Compound	Symmetry	System	Functional	Result	lab value
Hf2Sn2S7Se	Cm	+3% uniaxial strain along [001]	SevenNet-l3i5 (machine-learned potential)	strain energy per atom 3.261 meV atom⁻¹; tension-positive uniaxial stress 1.375 GPa	-
zirconium nickel arsenide Zr₃Ni₄As₄	No. 121	-	r2SCAN	E_form -0.82 eV/atom	-
sodium zinc antimonide	No. 129	P = 1 GPa	PBEsol	unit-cell edge length a 4.359 Å; c 7.311 Å; mass density 5.024 g/cm3; average nearest-neighbor distance 2.875 Å; minimum distance from Sb to its nearest neighbors 2.733 Å; longest Sb bond length in the first coordination shell 2.733 Å	NaZnSb (tetragonal PbClF (Cu2Sb) type, P4/nmm) at ambient pressure: a = 4.42, c = 7.478 Å (single crystal, 173 K, single-crystal X-ray diffraction)
O₄SbTa	No. 15	-	a calculation of effective masses (r²SCAN on HSE06's structure, without spin-orbit coupling)	minimum eigenvalue of the hole effective-mass tensor 0.57 mₑ; m_h* along the heaviest direction 1.57 mₑ; splitting between the top two valence bands at the VBM 1.22 eV; closest approach in energy of the next band to the lowest conduction band in the vicinity of the CBM 0.03 eV; minimum energy spacing between the highest and second-highest valence bands near the band edge 0.96 eV	-
zirconium palladium hydride Zr₂PdH₂	No. 139	-	r2SCAN	mass density 7.49 g/cm3; energy relative to competing phases 61 meV atom⁻¹; cohesive energy 4.62 eV/atom; density of states at the Fermi level 0.64 per eV per atom	-
epsilon-Ag3Sn	Pmmn	-	r2SCAN	mass density 9.76 g/cm3; energy relative to competing phases 19 meV atom⁻¹; cohesive energy 2.95 eV/atom; density of states at the Fermi level 0.26 per eV per atom	density 9.93 g/cm³ (Cu3Ti type (oP8))
KOSb	No. 11	-	vdW-DF3-opt2	magnetic moment per atom 0.00 μ_B/atom	-
strontium titanate	No. 160	at the lattice parameters of BaTiO₃	PBEsol	static ε_r 74.7	unstrained SrTiO3 (cubic perovskite, Pm-3m): static permittivity 340 (ceramic, THz time-domain spectroscopy)